Simulation summary

Zr2PtSi2 in Immm / r²SCAN+SOC / DOS within ~0.2 eV of E$_F$ 0.508 states/eV per atom
In6AlN5Sb2 in R3m / GAM / calculated band-gap energy 0.00 eV
AgGe$_2$As$_3$ in Cc / HSE06 + SOC / conductivity-to-relaxation-time ratio (undoped, most conductive direction, 300 K) 8.4 ×10¹⁸ per Ω m s / conductivity-to-relaxation-time ratio (undoped, most conductive direction, 600 K) 13 ×10¹⁸ per Ω m s / conductivity-to-relaxation-time ratio (undoped, most conductive direction, 900 K) 20 ×10¹⁸ per Ω m s / undoped conductivity-to-relaxation-time ratio in the second most conductive principal direction at 300 K 3.8 ×10¹⁸ per Ω m s / undoped conductivity-to-relaxation-time ratio in the second most conductive principal direction at 600 K 5.8 ×10¹⁸ per Ω m s / undoped conductivity-to-relaxation-time ratio in the second most conductive principal direction at 900 K 8.9 ×10¹⁸ per Ω m s
TiIr in Cmcm, (010) surface, 12.2 Å film / r²SCAN / work function Φ 4.45 eV
Sr$_2$CaAg in P4mm / r²SCAN / cohesion energy 2.25 eV atom⁻¹ / density 3.43 g/cc
NiIrCu12 in P-1 / vdW-DF3-opt1 / DOS within ~0.4 eV of E$_F$ 0.538 states/eV per atom
cubic gallium monoarsenide, Ga$_\text{As}$ / r²SCAN with HSE06 band edges (remark: further charges may be stable) / trap level E$_t$ − E$_v$ (0/1-) 0.50 eV / trap depth E$_c$ − E$_t$ (0/1-) 0.85 eV / trap level E$_t$ − E$_v$ (1-/2-) 0.87 eV / trap depth E$_c$ − E$_t$ (1-/2-) 0.49 eV
MgSnP2 in I-42d / HSE / aa component of the lattice thermal conductivity tensor at 300 K (phonon Boltzmann equation, DFT-HSE06) 19.15 W m⁻¹ K⁻¹ / b-axis lattice thermal conductivity at 300 K (HSE06, phonon BTE) 19.15 W m⁻¹ K⁻¹ / lattice thermal cond. κ$_{latt}$ ∥ c (T = 300 K, HSE06, Boltzmann eq.) 22.43 W m⁻¹ K⁻¹ / mean free path above which phonons carry half of the heat at 300 K (Boltzmann transport, HSE06) 263.2 nm / direction-averaged LTC in the isotopically pure limit at 300 K (phonon BTE at the HSE06 level) 21.48 W m⁻¹ K⁻¹ / τ$_{4ph}$⁻¹/τ$_{tot}$⁻¹ for heat-carrying phonons at T = 300 K (HSE06, Boltzmann equation) 7.6 %
Li2 Mn1 O6 W1 in R3 / r²SCAN+U / max. atomic moment 2.53 μ_B / saturation magnetization 0.00 T / E(lowest non-FM order) − E(FM) -2 meV per magnetic atom
lanthanum sulphate in C2/c / r²SCAN / highest polar longitudinal optical phonon frequency 1309 cm⁻¹
Cu$_2$InGaO$_4$ in Pmma / r²SCAN+D3(BJ)-ATM (remark: doubtful) / harmonic mean of the directional hole effective masses 2.973 m_e
CaMgIrSn in Cmc21 / r²SCAN / wavelength of the dip in R(λ) 420 nm / minimum reflectance of the dip 40 %
LaPd2Ge2 in I4/mmm / r²SCAN / reflectance at 450 nm 35 % / reflectance at 550 nm 43 % / reflectance at 633 nm 44 % / reflectance at 650 nm 48 %
germanium(II) iodide in P6$_3$/mmc, temperature: 600, bands: hse06, carriers: electrons, doping: 19 / perturbation theory (r²SCAN) / electronic contribution to the dielectric constant as entered in AMSET 6.8
ditantalum pentoxide in Pmma / r²SCAN shifted to the HSE06 gap / n (E ∥ a, λ = 589 nm) 2.11 / RI at 589 nm (along b) 2.48 / refractive index for 589 nm light polarised parallel to the c-axis 2.22 [experimental value: Ta2O5 (phase not stated): refractive index 2.24 (single crystal, at 514.5 nm), refractive index 2.28 (at 400 nm)]
tetrafluorogermane in C2/c / rVV10 / CBM effective mass 0.71 m_e
Cs$_2$NaIrF$_6$ in R$\bar{3}$m / r²SCAN shifted to the HSE06 gap / direct optical absorption onset E$_{onset}$ at 1 μm⁻¹ 4.87 eV / calculated absorption edge offset above E$_g$ 0.12 eV / direct optical absorption onset E$_{onset}$ at 10 μm⁻¹ 8.70 eV / absorption coefficient at 589 nm from direct transitions 0.00 per μm / ideal solar conversion efficiency of a 0.5 micron thick PV cell without phonon-assisted absorption 0.0 %
SrLa2Ag2 in P4/mbm / r²SCAN / interband imaginary permittivity ε″ at 3 eV 6.4 / interband imaginary permittivity ε″ at 5 eV 4.3
Cs$_2$CdBrCl$_3$ in Immm / r²SCAN+rVV10 shifted to the HSE06 gap / zero-frequency electronic refractive index 1.71 / optical dielectric constant 2.94 / RI at 589 nm 1.74 / optical birefringence (λ → ∞) 0.021 / optical anisotropy Δn (589 nm) 0.025 / ν$_d$ 34
BiNi2InO6 in R3 / r²SCAN+U / bulk modulus B$_0$ 165 GPa
YRh$_3$P in I4mm / r²SCAN / unscreened Drude plasma energy 3.57 eV / lowest plasmon energy ħω_pl 11.36 eV / plasmonic quality factor −ε$_1$/ε$_2$ at 633 nm 0.01 / solar absorptance of an opaque sample 39 % / visible light transmittance of a 10 nm film 19 % / bandwidth of hyperbolic dispersion 0.00 eV
Mg3ZnSe4 in P-43m, Zn on Se's site, in the growth that favours it most / r²SCAN+rVV10 with HSE06 band edges (remark: further charges may be stable) / E$_f$(q = +3, E$_F$ = E$_{VBM}$) -0.54 eV / E$_f$(q = +2, E$_F$ = E$_{VBM}$) -0.32 eV / E$_f$(q = +1, E$_F$ = E$_{VBM}$) 1.56 eV / E$_f$(q = 0, E$_F$ = E$_{VBM}$) 3.63 eV / E$_f$(q = -1, E$_F$ = E$_{VBM}$) 6.75 eV / E$_f$(q = -2, E$_F$ = E$_{VBM}$) 10.59 eV
BaS2 in Immm, +3.6% biaxial strain in the (010) plane / AM05 (remark: without LO-TO splitting) / highest optical phonon frequency at Γ 487 cm⁻¹ [experimental value: BaS2 (C2/c): highest zone-centre phonon 474 cm⁻¹ (nanostructure, Raman)]
MgCdY$_6$Al$_4$ in P4/mmm / MS-PBEl / DOS within ~0.4 eV of E$_F$ 0.502 states/eV per atom
BiIn$_2$Te$_4$(100) in P4/nnc, top layer Te, then Te and BiIn$_2$ / r²SCAN+rVV10 / Δz of surface Te (positive away from the slab center) -0.21 Å
YSc$_3$Se$_6$ in P2$_1$/m, Mg$_\text{Sc}$, site 2e at 0.17 0.25 0.6, in the growth that favours it most / r²SCAN with HSE06 band edges / formation energy for E$_F$ in the middle of the band gap -0.08 eV
MgTiIrGa in F-43m / r²SCAN / d$_{NN}$(Mg–Ga) 2.71 Å / d$_{NN}$(Mg–Ir) 2.71 Å / d$_{NN}$(Ti–Ir) 2.71 Å
YNi3 in R-3m / r²SCAN / max. atomic moment 0.38 μ_B / saturation magnetization 0.14 T / magnitude of the spin polarization at the Fermi level 36 % / E(lowest non-FM order) − E(FM) 4 meV per magnetic atom [experimental value: ordered moment 0.057 μB (for Ni, neutron diffraction), saturation moment per atom 0.04 μB]
PbHgIn2I4 in C2/m / r²SCAN+rVV10 / energy offset between the first and second valence bands 0.61 eV
Pm(OH)$_3$ in P6$_3$/m / r²SCAN shifted to the HSE06 gap (remark: 4f levels left out) / direct optical absorption onset E$_{onset}$ at 1 μm⁻¹ 5.49 eV / calculated absorption edge offset above E$_g$ 0.06 eV / direct optical absorption onset E$_{onset}$ at 10 μm⁻¹ 6.53 eV / absorption coefficient at 589 nm from direct transitions 0.00 per μm / ideal solar conversion efficiency of a 0.5 micron thick PV cell without phonon-assisted absorption 0.0 %
CsCaTbCl$_6$ in P312 / r²SCAN+rVV10 shifted to the HSE06 gap / zero-frequency electronic refractive index 1.61 / optical dielectric constant 2.58 / RI at 589 nm 1.63 / optical birefringence (λ → ∞) 0.004 / optical anisotropy Δn (589 nm) 0.004 / ν$_d$ 44
B-diniobium pentoxide in C2/c, free holes / r²SCAN + SOC / Seebeck coefficient at 300 K and a carrier concentration of 1e+18 cm⁻³ 675 μV K⁻¹ / Seebeck coefficient at 300 K and a carrier concentration of 1e+19 cm⁻³ 476 μV K⁻¹ / Seebeck coefficient at 300 K and a carrier concentration of 1e+20 cm⁻³ 281 μV K⁻¹ / Seebeck coefficient at 300 K and a carrier concentration of 1e+21 cm⁻³ 107 μV K⁻¹